crystal  symmetry  case  method  remark  result  lab value
ZrSe  I41md  -  r2SCAN+rVV10  -  D_calc 7.08 g cm⁻³; energy relative to competing phases 18 meV per atom; cohesive energy per atom 5.92 eV per atom; density of states at the Fermi energy 0.01 per eV per atom  -
film of trirutile-type magnesium tantalate (100) on tetragonal HgCdTe2 (001) [zincblende (100)]  -  -  r2SCAN+rVV10 with HSE06 band edges  -  valence-band edge of MgTa2O6 above that of HgCdTe2 -3.35 eV; conduction-band edge of MgTa2O6 above that of HgCdTe2 0.66 eV  -
Ag3 S2 Sb1 Se2  C2  Sr_Ag, Wyckoff 2a (0, 0, 0), at the chemical potential limit that most favors the defect  r2SCAN+rVV10 with HSE06 band edges  further charges may be stable  charge-state +1 formation energy (E_F at the VB maximum) 0.59 eV; charge-state 0 formation energy (E_F at the VB maximum) 1.66 eV  -
AlSbSe4  C2/m  -  HSE  -  theoretical E_g 0.00 eV  -
Nb1 Pd1 Ti1  P4/nmm  -  r²SCAN  -  Ti 3d partial density of states at the Fermi level per eV per Ti atom 1.22; Nb 4d partial density of states at the Fermi level per eV per Nb atom 0.83; Pd 4d partial density of states at the Fermi level per eV per Pd atom 0.19  -
C2H8INS  P2_1/c  -  r2SCAN+rVV10 shifted to the HSE06 gap  -  direct absorption edge (α = 1 μm⁻¹) 5.28 eV; theoretical absorption threshold measured from the band-gap energy 0.16 eV; direct absorption edge (α = 10 μm⁻¹) 5.63 eV; 589 nm absorption coefficient due to k-conserving transitions 0.00 per μm; ideal solar cell efficiency η (thickness L = 0.5 μm, direct absorption) 0.0 %  -
Hf1 Mn2 Ti3  P4/mmm  -  r²SCAN  -  magnetic polarization J 0.30 T; spin polarization ratio at the Fermi level -37 %  -
Al3 N4 Sc1  Pmn2_1  -  r2SCAN with independent particles and HSE06's gap  -  Abbe number 32.4; polarization anisotropy of the absorption onset 0.31 eV; electronic contribution to the relative permittivity at the independent-particle level 4.51; theoretical maximum solar cell efficiency for a film 500 nm thick 0.0 %; absorption coefficient at 589 nm 0.00 per μm  -
La4 O4 Se4 Ti1  C2/m  n-type carriers  HSE06 with spin–orbit coupling  -  peak thermoelectric power factor per relaxation time at 300 K 16 ×10¹⁰ W/(m K² s); peak thermoelectric power factor per relaxation time at 600 K 22 ×10¹⁰ W/(m K² s); peak thermoelectric power factor per relaxation time at 900 K 24 ×10¹⁰ W/(m K² s)  -
La2Ni4ZnSn3  P-4m2  -  r²SCAN  -  theoretical E_g 0.00 eV  -
NiRh2Zn3  P-3m1  -  r²SCAN  -  formation energy -0.39 eV per atom  -
Cr1 Fe3 O24 P6 Sn2  R3  -  r2SCAN+U  -  logarithmic derivative of the magnetic moment with respect to volume 0.04; bulk modulus −V(∂P/∂V) 109 GPa  -
Zn0.25Mn0.75Se  F-43m  random solid solution  r²SCAN  -  average Zn–Se bond length 2.47 angstrom; average Mn–Se bond length 2.53 angstrom  -
a-Ni0.67Ir0.22Ta0.11  -  -  r²SCAN  a learned potential made the glass; some cells are partly ordered  material density 13.7 g cm⁻³  -
non-crystalline silicon aluminum lanthanum oxynitride (Si0.59Al0.25La0.16O1.154N0.427)  -  -  r2SCAN+rVV10  a learned potential made the glass  κ_min (Cahill-Pohl, 300 K) 1.1 W/m-K; high-temperature limit of the Cahill-Pohl minimum thermal conductivity 1.4 W/m-K; longitudinal sound velocity 6.41 km s⁻¹; transverse sound velocity 3.50 km s⁻¹  -
Ag1 Ba1 Nd1 S3  Cmcm  -  r2SCAN+rVV10  -  average Bader volume of Ag 19.3 Å3; average Bader volume of Ba 26.4 Å3; average Bader volume of Nd 18.6 Å3; average Bader volume of S 28.9 Å3  -
Ac1 Li1 O12 P4  C2/c  -  r²SCAN  -  number of electrons in occupied 6d states per Ac atom 1.0; VBM-referenced center of mass of the occupied Ac 6d partial DOS -3.04 eV; number of electrons in occupied 5f states per Ac atom 0.4; VBM-referenced center of mass of the occupied Ac 5f partial DOS -2.14 eV; number of electrons in occupied 3p states per P atom 1.1; VBM-referenced center of mass of the occupied P 3p partial DOS -5.29 eV  -
aeschynite-type calcium metatantalate  -  -  r2SCAN0  -  unit cell dimension a 11.039 angstrom; unit-cell edge length b 7.471 angstrom; lattice parameter c 5.348 angstrom  a = 11.068, b = 7.505, c = 5.378 Å (diffraction, on the paper's own axes)
Hg1 O4 Zn3  Pmn2_1  -  r²SCAN  -  a-axis thermal pressure coefficient at 300 K 1.4 MPa/K; ∂P_b/∂T at constant strain at 300 K 1.3 MPa/K; thermal pressure coefficient along the c axis at 300 K 1.4 MPa/K  -
Ge1 Ir1 V1  F-43m  -  r²SCAN  -  largest linear electro-optic coefficient 1.55 pm/V; max. electro-optic FOM (n³r) 198 pm/V; largest electro-optic n³r normalised to the permittivity along the field 5.10 pm/V; refractive index 5.038  -
Cu1 In1 S2 Se1 Zr1  Cmcm  valence-band holes  r2SCAN with spin–orbit coupling  The undoped crystal's own electrons and holes change the coefficient by 10 μV/K or more up to 10¹⁸ per cm³ at 600 K and up to 10¹⁹ at 900 K, and the second set's often at heavier doping and lower temperature too. Those values hang on the gap, and on giving electrons and holes the same relaxation time. r2SCAN usually makes a gap too narrow  peak thermoelectric power factor per relaxation time at 300 K 10 ×10¹⁰ W/(m K² s); peak thermoelectric power factor per relaxation time at 600 K 25 ×10¹⁰ W/(m K² s); peak thermoelectric power factor per relaxation time at 900 K 38 ×10¹⁰ W/(m K² s)  -
Ti3Nb3Sb2  Pmm2  -  r²SCAN  -  number of electrons in occupied 5p states per Sb atom 3.6; occupied Sb 5p band center relative to the Fermi level -4.13 eV  -
Ga9 La11 Pt4  Cmmm  -  r²SCAN  -  D(E_F) with spin-orbit interaction 0.53 per eV per atom  -
C7H12AlBCl6N2  P2_1  -  r2SCAN+rVV10  -  number of electrons in occupied 2p states per B atom 1.5; VBM-referenced center of mass of the occupied B 2p partial DOS -4.69 eV; number of electrons in occupied 2p states per C atom 2.9; VBM-referenced center of mass of the occupied C 2p partial DOS -4.79 eV; number of electrons in occupied 3p states per Cl atom 5.4; VBM-referenced center of mass of the occupied Cl 3p partial DOS -2.14 eV  -